DFT results

Within r²SCAN, TiV3Mo4 in P4/mmm is found to have an avg. Im ε_inter for λ from 800 to 2500 nm of 33. Within HSE06, monoclinic Ag₂TcO₂F₄ in C2/m is found to have a calculated band-gap energy of 1.86 eV. Ti4TaCrC4 in P3m1 was studied in HSE06, where its calculated band-gap energy equals 0.00 eV. BiMg2RhO6 in R3 was studied in r²SCAN, where its bulk modulus divided by modulus of rigidity equals 1.93, its v_l equals 6.35 km/s, its shear wave velocity equals 3.51 km/s, its Debye-averaged speed of sound equals 3.92 km/s, its Debye temperature T_D equals 520 K and its κ_ph,min equals 1.5 W m-1 K-1. Within r2SCAN+rVV10, a-Zr₂₃.₃Ti₁₀O₆₆.₇ (remark: a learned potential made the glass) is found to have a volumetric mass density of 5.095 g/cm3, a tensile modulus of 144.249 GPa, an average number of nearest neighbors per cation of 6.350, an average bond length of 2.084 Å and a formation energy per atom (E_form) of -3.558 eV per atom. Within r²SCAN, orthorhombic indium silver gold antimonide (In₂Ag₃Au₃Sb₂) in Pmm2 ((1+1) SL) is found to have a calculated band-gap energy of 0.00 eV. TiNbAu4 in P4/mmm was studied in r²SCAN, where its atomic volume equals 17.3 Å³ per atom. Within r²SCAN, La5Cu6O4S7 in Imma is found to have a minimum copper–sulfur bond distance d_min of 2.32 Å, a minimum lanthanum–oxygen bond distance d_min of 2.35 Å and a distance between nearest sulfur atoms of 2.82 Å. Within r2SCAN+rVV10, hexagonal titanium telluride (Ti₃Te₄) in P6₃/m is found to have a minimum titanium–tellurium bond distance d_min of 2.75 Å. Within r²SCAN, Ca2MgIr3 in P63/mmc is found to have a reflectivity (450 nm) of 56 %, a reflectivity (550 nm) of 58 %, a reflectivity (633 nm) of 62 % and a reflectivity (650 nm) of 62 %. monoclinic Sr₂Ni₂Ru₂Si₃Ge in C2 ((001) in-plane biaxial strain of +1.5%, no out-of-plane cell relaxation) was studied in r²SCAN (remark: without LO-TO splitting), where its maximum zone-center phonon frequency (no LO-TO splitting) equals 409 1/cm. orthorhombic cesium cadmium aluminum fluoride (CsCdAlF₆) in Imma was studied in r²SCAN, where its DOS effective mass m_d* of the conduction band equals 0.60 m₀, its effective DOS N_c (T = 300 K) equals 1.2e+19 per cm³, its CB1–CB2 separation equals 2.55 eV, its m_h equals 3.3 m₀, its DOS effective mass m*_DOS (holes) equals 4.8 m₀ and its effective valence band density of states (300 K) equals 2.7e+20 per cm³. Within a dielectric-dependent hybrid with spin–orbit coupling, β-Ga2O3/β-Al0.5In0.25Ga1.25O3 on β-Ga2O3(−201) is found to have a CBO (β-Al₀.₅In₀.₂₅Ga₁.₂₅O₃ relative to β-Ga₂O₃) of 0.281 eV, a calculated E_g(β-Ga₂O₃) of 5.050 eV and a calculated E_g(β-Al₀.₅In₀.₂₅Ga₁.₂₅O₃) of 5.183 eV. Within r²SCAN, tetragonal Sr-Pd-Ga-Al compound Sr₂Pd₄Ga₃Al in P-4m2 is found to have a ħω_p of 4.98 eV, an RMS Fermi velocity of 6.18 ×10⁵ m/s, a ρ·λ of 13.0 ×10⁻¹⁶ Ω m², a smallest intraband plasma frequency of 3.81 eV, a max. plasma freq. of 5.47 eV and a ρλ product along the best axis of 10.5 ×10⁻¹⁶ Ω m². Within r²SCAN, CuAu-ordered copper aluminium disulphide is found to have a powder SHG coefficient of 6.39 pm/V, a maximum second-order NLO coefficient d for co-polarized fundamental and SH waves of 8.72 pm/V and a Miller's ratio of 0.053 pm/V. tetragonal scandium nickel arsenide (ScNi₅As) in P4/mmm was studied in r²SCAN, where its interband ε_2 at 3 eV equals 15 and its interband ε_2 at 5 eV equals 7.7. monoclinic potassium copper selenide (KCu₃Se₂) in C2/m was studied in r²SCAN, where its electric field gradient (EFG) V_zz at potassium nuclei equals -1.14 ×10²¹ V/m², its asymmetry parameter of the electric field gradient at K equals 0.09, its magnitude of e²qQ/h at the K site equals 1.66 MHz and its highest-frequency K NQR line equals 0.833 MHz. Within r²SCAN, monoclinic KZn₄(BO₃)₃ in P2/c (temp. 300 K) is found to have a κ_L,b of 1.2 W m-1 K-1 and a phonon thermal conductivity parallel to c of 0.71 W m-1 K-1. orthorhombic calcium zirconium trioxide (CaZrO₃) in Pbam was studied in r²SCAN, where its mean Bader charge on calcium atoms equals 1.60 e, its mean Bader charge on zirconium atoms equals 2.65 e and its mean Bader charge on oxygen atoms equals -1.42 e. Pb4MgTeSe4 in I4/m was studied in r²SCAN, where its conduction-band effective mass equals 0.20 m₀. Within r2SCAN+rVV10 with HSE06 band edges, S on Sb's site in Sb2S3 in C2/m (site 4i at 0.01 0 0.29, in the growth that favours it most) (remark: further charges may be stable) is found to have a formation energy (charge +1, Fermi level at VBM) of 0.75 eV, a formation energy (charge 0, Fermi level at VBM) of 1.47 eV and a formation energy (charge -1, Fermi level at VBM) of 2.05 eV. tetragonal europium zinc silicide (EuZn₂Si₂) in I4/mmm was studied in r²SCAN, where its total magnetic moment per atom equals 1.39 μB/atom. The Sm 3d core level of SmAlO3 in Pnma (reference: fcc samarium, in space group 225) was studied in r²SCAN, where its shift in binding energy equals -0.42 eV, its core-level binding energy shift due to initial-state effects equals -2.80 eV and its final-state part of the XPS binding energy shift equals 2.38 eV. BaAu4Zn2 in I4/mmm was studied in r²SCAN, where its N(E_F) with SOC equals 0.23 per eV per atom. InGaN2 in R3m (at 16 GPa) was studied in PBEsol, where its calculated band-gap energy equals 0.49 eV. In the lab, In0.5Ga0.5N (alloy, wurtzite, P63mc) shows a band gap of 1.75 eV (film, 295 K, optical absorption). tetragonal indium gallium arsenide (In₃GaAs₄) in P-4m2 ((110) in-plane biaxial strain of +1.5%) was studied in BEEF-vdW, where its atomic volume equals 29.1 Å³ per atom. rhombohedral thorium nitride fluoride (ThNF) in R-3m was studied in r²SCAN, where its electronic contribution to the dielectric constant equals 4.92, its ionic contribution to the dielectric constant equals 13.8, its refractive index equals 2.22, its birefringence magnitude equals 0.269, its reflectivity below the band gap equals 0.143 and its electronic polarizability α_e equals 6.37 Å³ per formula unit. Within r2SCAN+rVV10, MgS(100) (Fm-3m) covered by Zr₂InN(0001) (P6₃/mmc) is found to have a shortest interatomic distance across the interface of 2.70 Å and an interface dipole potential of 2.35 eV. Within r²SCAN, cubic Ta-Ni-Al compound TaNi₂Al in Fm-3m ((001) in-plane biaxial strain of -0.5%) is found to have an atomic volume of 13.0 Å³ per atom. CuAuSb4 in P21/c was studied in r²SCAN, where its ħω_p equals 4.72 eV, its RMS Fermi velocity equals 7.37 ×10⁵ m/s, its ρ·λ equals 17.2 ×10⁻¹⁶ Ω m², its smallest intraband plasma frequency equals 4.63 eV, its max. plasma freq. equals 4.82 eV and its ρλ product along the best axis equals 16.5 ×10⁻¹⁶ Ω m². PdPtTe4 in P2/m was studied in r2SCAN+rVV10 (remark: metallic, and in good metals electrons carry most of the heat), where its bulk modulus divided by modulus of rigidity equals 1.83, its v_l equals 3.36 km/s, its shear wave velocity equals 1.89 km/s, its Debye-averaged speed of sound equals 2.10 km/s, its Debye temperature T_D equals 215 K and its κ_ph,min equals 0.47 W m-1 K-1. monoclinic Ba₂LaCo₂TaO₈ in P2/m was studied in HSE06, where its highest Co on-site moment magnitude within atom-centered spheres equals 2.50 μB.